Simulation summary

normal spinel MgAl2O4, -3% biaxial strain in the (001) plane
functional: GGA-PBEsol
lowest ω_opt(Γ) (< 0 if imaginary): 244.8 1/cm
average lattice thermal conductivity at 300 K: 35.80 W/(m·K)
300 K lattice thermal conductivity (LTC) transverse to the c axis: 36.29 W/(m·K)
c-axis lattice thermal conductivity at 300 K: 34.83 W/(m·K)
κl,avg (300 K, no isotope scattering): 36.22 W/(m·K)
lab value: unstrained MgAl2O4 (Fd-3m): thermal conductivity 15 W/(m K) (ceramic); unstrained MgAl2O4 (spinel, Fd-3m): thermal conductivity 14.6 W/(m K) (298 K), thermal conductivity 15.1 W/(m K) (ceramic)

BeZnS2 [P63mc, #186]
functional: GGA-PBEsol
lowest ω_opt(Γ) (< 0 if imaginary): 69.35 1/cm
one-third of the trace of the high-frequency dielectric tensor: 5.692
average lattice thermal conductivity at 300 K: 28.04 W/(m·K)
300 K lattice thermal conductivity (LTC) transverse to the c axis: 31.69 W/(m·K)
c-axis lattice thermal conductivity at 300 K: 20.75 W/(m·K)
κl,avg (300 K, no isotope scattering): 30.08 W/(m·K)

ordered Cd0.5Hg0.5S [P-4m2, #115]
functional: PET-MAD-S 1.6 (machine-learned potential)
lowest ω_opt(Γ) (< 0 if imaginary): 27.54 1/cm
average lattice thermal conductivity at 300 K: 1.023 W/(m·K)
300 K lattice thermal conductivity (LTC) transverse to the c axis: 1.179 W/(m·K)
c-axis lattice thermal conductivity at 300 K: 0.711 W/(m·K)
κl,avg (300 K, no isotope scattering): 1.031 W/(m·K)

LaCo2B2 [I4/mmm], +1% uniaxial strain along [001]
functional: GGA-PBEsol
lowest ω_opt(Γ) (< 0 if imaginary): 123.8 1/cm
ρab (phonon-limited, 300 K): 25.00 μΩ·cm
phonon-limited resistivity along the c axis at 300 K: 16.27 μΩ·cm
λep: 0.327
electron mean free path at 300 K: 7.186 nm
lab value: unstrained LaCo2B2 (I4/mmm): resistivity 70 μΩ cm (polycrystal, 300 K, DC four-probe)